{"compound": "calcium metaniobate", "space_group": "Pbam", "method": "r²SCAN", "energy above the convex hull [meV per atom]": 61, "energy of cohesion [eV per atom]": 6.62, "density [g/cc]": 4.54, "measured": "CaNb2O6 (Pbcn): density = 4.76 g/cm³ (from XRD lattice parameters)"}
{"compound": "Ac(OH)2I", "space_group": "P2_1/m", "method": "r2SCAN+rVV10", "energy above the convex hull [meV per atom]": 0.0, "energy of cohesion [eV per atom]": 4.77, "density [g/cc]": 6.44, "spin-orbit-corrected formation energy per atom [eV per atom]": -2.149}
{"compound": "Zr2OsPtSb2", "space_group": "I-42d", "method": "r²SCAN", "energy above the convex hull [meV per atom]": 0.0, "energy of cohesion [eV per atom]": 5.98, "density [g/cc]": 10.48, "spin-orbit-corrected formation energy per atom [eV per atom]": -0.921}
{"compound": "wurtzite gallium(III) antimonide", "method": "r2SCAN+rVV10", "energy above the convex hull [meV per atom]": 12, "energy of cohesion [eV per atom]": 3.11, "density [g/cc]": 5.60, "spin-orbit-corrected formation energy per atom [eV per atom]": -0.193, "measured": "GaSb (F-43m): formation enthalpy = -41.9 kJ/mol; GaSb (zincblende, F-43m): cohesive energy = 2.99 eV per atom, density = 5.6 g/cm³ (300 K)"}
{"compound": "o-yttrium manganate", "method": "r2SCAN+U", "energy above the convex hull [meV per atom]": 7, "density [g/cc]": 5.60, "measured": "YMnO3 (hexagonal, P63cm): density = 5.14 g/cm³ (single crystal)"}
{"compound": "RbMgAuSe2", "space_group": "Cmme", "method": "r2SCAN+rVV10", "energy above the convex hull [meV per atom]": 0.0, "energy of cohesion [eV per atom]": 3.46, "density [g/cc]": 5.59, "spin-orbit-corrected formation energy per atom [eV per atom]": -1.076}
{"compound": "Hg2CdF8", "space_group": "P-1", "method": "r2SCAN+rVV10", "energy above the convex hull [meV per atom]": 55, "energy of cohesion [eV per atom]": 2.49, "density [g/cc]": 6.97, "spin-orbit-corrected formation energy per atom [eV per atom]": -1.598}
{"compound": "RbCaPuBr6", "space_group": "P-31c", "method": "r2SCAN+rVV10", "energy above the convex hull [meV per atom]": 35, "energy of cohesion [eV per atom]": 3.80, "density [g/cc]": 4.11, "spin-orbit-corrected formation energy per atom [eV per atom]": -2.048}
{"compound": "Ba3Mg4", "space_group": "I4/mmm", "method": "r²SCAN", "energy above the convex hull [meV per atom]": 97, "energy of cohesion [eV per atom]": 1.84, "density [g/cc]": 3.07}
{"compound": "Tl2TiI5Br", "space_group": "I4mm", "method": "r2SCAN+rVV10", "energy above the convex hull [meV per atom]": 33, "energy of cohesion [eV per atom]": 2.89, "density [g/cc]": 5.94, "spin-orbit-corrected formation energy per atom [eV per atom]": -0.794}
{"compound": "NaFe3Br9", "space_group": "Cc", "method": "r2SCAN+U+rVV10", "energy above the convex hull [meV per atom]": 97, "density [g/cc]": 3.56}
{"compound": "distrontium diborate", "space_group": "P-1", "method": "r²SCAN", "energy above the convex hull [meV per atom]": 12, "energy of cohesion [eV per atom]": 6.37, "density [g/cc]": 3.64}